Calculated properties

orthorhombic In3SbP3As [Amm2, #38]; HSE06 hybrid DFT; formation energy -0.10 eV/atom
RbPbRhF6 [F-43m], at 2 GPa; HSE06 hybrid DFT (remark: doubtful); harmonic average of the effective mass of holes over crystal directions 5.591 m_0
rhombohedral SrFe12B6 [R-3m, #166]; r2SCAN meta-GGA; net spin moment 1.39 μB/atom
kesterite-type Cu2HgSnS4; r2SCAN+rVV10; calculated bandgap energy 0.00 eV [observed: Cu2HgSnS4 (I-42m): band gap = 0.83 eV (powder, UV/Vis/NIR diffuse reflectance)]
tetragonal scheelite BiVO4 [I41/a, #88]; Meep, on r2SCAN+U with the gap of HSE06; WGP extinction ratio at 248 nm 29.4 dB; transmittance of the wire-grid polariser at a wavelength of 248 nm 43 %
rhombohedral Ge3Ir2Te3 [R-3, #148]; r2SCAN+rVV10; formation energy -0.39 eV/atom
rhombohedral Sc4RhAu2Ag(11-20) slab [R-3m, #166], 11.8 Å film; HSE03; average DOS within approximately ±0.2 eV of the Fermi level 0.641 states/eV per atom
monoclinic CaV2O6 [C2/m, #12], vanadium-on-Ca antisite defect; DD-RSH-CAM (remark: further charges may be stable); triple donor level (3+/2+) below Ec 5.86 eV; double donor level (2+/+) above Ev 2.56 eV; double donor level (2+/+) below Ec 3.85 eV